Calculated properties

r²SCAN gives Sr2PdO4 (space group I4/mmm) a Pd 4d orbital occupancy per atom of 7.8, an occupied Pd 4d band centre relative to E_F of -3.89 eV, an O 2p orbital occupancy per atom of 5.1 and an occupied O 2p band centre relative to E_F of -2.04 eV. r²SCAN gives SrPdP (space group P6_3/mmc) an rms atomic displacement of strontium per Cartesian direction at 0 K of 0.043 Å, an rms atomic displacement of palladium per Cartesian direction at 0 K of 0.041 Å and an rms atomic displacement of phosphorus per Cartesian direction at 0 K of 0.054 Å. r2SCAN+rVV10 gives Sr3OTe2 (space group C2/c) a principal EFG component V_zz at the O site of -0.65 ×10²¹ V/m², an O quadrupolar asymmetry parameter η_Q of 0.61, an absolute value of the nuclear quadrupole coupling constant of oxygen of 0.403 MHz and a position of the highest-frequency peak in the oxygen NQR spectrum of 0.114 MHz. phonons alone in r2SCAN, at 300 K gives LiHf3H8 (space group Pm-3m) an electron λ_mfp (300 K, r2SCAN) of 9.6 nm. Experimentally, undoped Cu2CdSnS4 (stannite, I-42m) has a band gap of 1.29 eV (direct). HSE predicts that Ru substituting for Sn in stannite Cu2CdSnS4 (space group I-42m) (1 in 4) has a calculated largest E_g near the Fermi energy of 1.281 eV and a calculated energy of the lowest unoccupied state relative to the highest occupied state of 1.281 eV. r²SCAN predicts that Ca3Ni8Au (space group R3m) has a Drude plasma energy ħΩ_p of 2.50 eV, a Fermi velocity v_F (rms) of 2.16 ×10⁵ m/s, a ρ·λ of 20.5 ×10⁻¹⁶ Ω m², a lowest free-carrier plasma energy of 2.06 eV, a maximum plasma frequency of 2.70 eV and a product of bulk resistivity and mean free path (ρ_0λ) along the optimal axis of 18.2 ×10⁻¹⁶ Ω m². In the lab, ThN (Fm-3m) shows a formation enthalpy of -391.2 kJ/mol (298.15 K, National Bureau of Standards selected value). r2SCAN0 gives rock-salt ThN (space group Fm-3m) an E_form of -1.76 eV/atom. r2SCAN+U gives Rb2BaFeO4 (space group I-4) a nearest-neighbour Fe–O distance of 1.80 Å, a nearest-neighbour Ba–O distance of 2.54 Å and a nearest-neighbour Rb–O distance of 2.77 Å. r²SCAN gives FrRbSO4 (space group P3m1) a nearest-neighbour S–O distance of 1.47 Å, a nearest-neighbour Rb–O distance of 2.79 Å and a nearest-neighbour Fr–O distance of 3.01 Å. GGA-PBEsol predicts that BaMgZrSe4 (space group P4/nbm) has a compression modulus of 25 GPa. r²SCAN predicts that BaSrTa2O7 (space group Immm) (600 K) has a κ_L along a in a single 100 nm grain of 3.1 W/(m K), a grain-interior phonon thermal conductivity parallel to b at 100 nm grain size of 2.6 W/(m K) and a c-axis lattice thermal conductivity of a single 100 nm grain of 1.1 W/(m K). r²SCAN gives Sr2YCu2MnO7 (space group Ima2) a site-averaged Cu spin moment (incl. induced contributions) of 0.63 μ_B and a site-averaged Mn spin moment (incl. induced contributions) of 3.98 μ_B.